Computed values

crystal & space group & system & theory & remark & result & lab value \\
\hline
strontium monoaluminate & P6$_3$, No. 173 & - & r²SCAN & - & orientation-averaged linear expansion coefficient α(300 K) 5.5 ppm/°C; mean α$_L$ (300–1000 K) 6.9 ppm/°C; coefficient of thermal expansion at 300 K in the full quasiharmonic approximation 5.6 ppm/°C; mean Gruneisen coefficient γ(300 K) 0.66; isochoric temperature derivative of pressure at 300 K 1.4 MPa/K; volumetric expansion from zero-point vibrations relative to the static lattice 0.69 % of volume & - \\
ScNb$_5$Mo$_6$ & Immm, No. 71 & - & r²SCAN & - & closest Nb–Mo contact distance 2.77 Å; closest Sc–Mo contact distance 2.83 Å & - \\
cubic perovskite barium lead oxide & - & - & TM & - & volume per atom 16 Å3/atom & BaPbO3 (C2/m): volume = 15.47 Å³/atom (diffraction) \\
C24H20I8N2 & P-1 & - & r2SCAN+rVV10 & - & average Bader volume of C 10.3 Å^3; average Bader volume of H 6.2 Å^3; average Bader volume of N 11.1 Å^3; average Bader volume of I 47.1 Å^3 & - \\
FrTiSe$_2$ & C2/c, No. 15 & - & r2SCAN+rVV10 & - & hole effective mass along the c axis 2.4 m0 & - \\
SeF & P1 & - & r2SCAN+rVV10 & - & average Bader volume of Se 26.6 Å^3; average Bader volume of F 16.1 Å^3 & - \\
Y2Ir3PdGa4 & P-4m2 & - & r²SCAN & - & plasma frequency ω$_p$ 4.21 eV; √⟨v_F²⟩ 5.16 ×10⁵ m/s; product of resistivity and mean free path 14.9 ×10⁻¹⁶ Ω m²; lowest plasma frequency ω$_p$ 3.27 eV; plasma frequency along the direction where it is highest 4.62 eV; ρλ product along the best axis 12.1 ×10⁻¹⁶ Ω m² & - \\
Nb$_2$AlMo & Fm$\bar{3}$m, No. 225 & - & LDA & - & DOS near E$_F$ (about ±0.2 eV) 1.045 states/eV per atom; Fermi-surface average of v$_F$ 3.198 10⁵ m/s & - \\
Be2SeS & I-42d & (110) surface, ending in Be2SeS over Be2SeS, from the bulk band edges & HSE06 & - & surface ionization potential 6.7 eV & - \\
La2Y3Si4 & P21/c & (100) surface, ending in Si over La & r²SCAN & - & mean of the two principal surface stresses (tension positive) 0.3 N/m & - \\
Mg$_2$In$_2$Sn & C2/c, No. 15 & recoil-free γ-ray resonance absorption by tin-119 & r²SCAN & - & Sn IS vs. CaSnO$_3$ or SnO$_2$ 2.34 mm/s; electric quadrupole splitting at the tin nucleus -0.80 mm/s; main component V$_{zz}$ of the EFG tensor at Sn 9.70 ×10²¹ V/m²; EFG asymmetry (Sn) 0.05 & - \\
Ga$_2$Al$_4$AsSb$_5$ & Pmm2, No. 25 & point defect Pb$_\text{Ga}$, 1 in 8 & r²SCAN & doubtful & ΔE$_{sub}$ 1.3 eV & - \\
InAlSb$_2$ & C222, No. 21 & on the lattice of InGaSb2 & PBEsol & - & DOS near E$_F$ (about ±0.2 eV) 0.374 states/eV per atom; Fermi-surface average of v$_F$ 10.30 10⁵ m/s & - \\
Ge$_8$Se$_7$S & P$\bar{1}$, No. 2 & point defect H$_\text{i}$ & DD-RSH-CAM & - & trap level E$_t$ − E$_v$ (+/−) 0.84 eV; trap depth E$_c$ − E$_t$ (+/−) 0.57 eV & - \\
BaGe$_2$P$_2$ & P4$_2$mc, No. 105 & at 300 K & r²SCAN & - & lattice thermal conductivity along the a axis within a single 100 nm grain 1.3 W/mK; intragrain lattice thermal conductivity along b for a grain size of 100 nm 1.3 W/mK; c-axis lattice thermal conductivity of a single 100 nm grain 1.2 W/mK & - \\
Na$_3$Np$_2$VN$_6$ & C2/m, No. 12 & - & r²SCAN & - & n(N 2p) per atom summed over filled states 3.9; occupied N 2p band center relative to the valence band maximum -3.07 eV & - \\
CdZn$_7$Se$_8$ & F$\bar{4}$3m, No. 216 & - & r2SCAN + spin-orbit coupling & - & Seebeck coefficient α at 900 K without doping -619 uV/K & - \\
CaY2Te2Se2 & P2/m & at 300 K & r2SCAN+rVV10 & - & lattice thermal conductivity along the a axis within a single 100 nm grain 3.1 W/mK; intragrain lattice thermal conductivity along b for a grain size of 100 nm 3.8 W/mK; c-axis lattice thermal conductivity of a single 100 nm grain 2.1 W/mK & - \\
Nb$_2$Se & P4/nmm, No. 129 & - & r2SCAN+D3(BJ) & - & lowest q = 0 optical phonon frequency ν$_{opt}$ (minus sign if imaginary) 53.20 1/cm & - \\
diboron trioxide-I & - & started as P3121 & MACE-MPA-0 (machine-learned potential) & - & volume per atom 10 Å3/atom & volume = 9.05 Å³/atom (diffraction) \\
C$_{14}$H$_{17}$N$_3$O$_4$ & P$\bar{1}$, No. 2 & - & r2SCAN+rVV10 & - & effective hole mass along a direction 2° from the a axis 11 m0 & - \\
V$_4$Ru$_5$Pd & P4/mmm, No. 123 & - & r²SCAN & - & E$_f$ -0.2 eV per atom & - \\
CuTaO$_3$ & R$\bar{3}$, No. 148 & holes & r2SCAN + spin-orbit coupling & The undoped crystal's own electrons and holes change the coefficient by 10 μV/K or more up to 10¹⁸ per cm³ at 900 K, and the second set's often at heavier doping and lower temperature too. Those values hang on the gap, and on giving electrons and holes the same relaxation time. r2SCAN usually makes a gap too narrow. HSE06 gives these bands a gap of 2.93 eV; The holes are so heavy that they may hop rather than move in bands, which the calculation assumes & Seebeck coefficient (1e+18 cm⁻³ doping, 600 K) 904 uV/K; Seebeck coefficient (1e+19 cm⁻³ doping, 600 K) 706 uV/K; Seebeck coefficient (1e+20 cm⁻³ doping, 600 K) 508 uV/K; Seebeck coefficient (1e+21 cm⁻³ doping, 600 K) 309 uV/K & - \\
Sr$_6$YAl(BO$_3$)$_6$ & R$\bar{3}$, No. 148 & - & r²SCAN & - & F$_{vib}$ including zero-point energy at 50 K 90 meV/atom; F$_{vib}$ including zero-point energy at 100 K 88 meV/atom; F$_{vib}$ including zero-point energy at 200 K 80 meV/atom; F$_{vib}$ including zero-point energy at 298 K 64 meV/atom; F$_{vib}$ including zero-point energy at 600 K -14 meV/atom; F$_{vib}$ including zero-point energy at 1000 K -170 meV/atom & - \\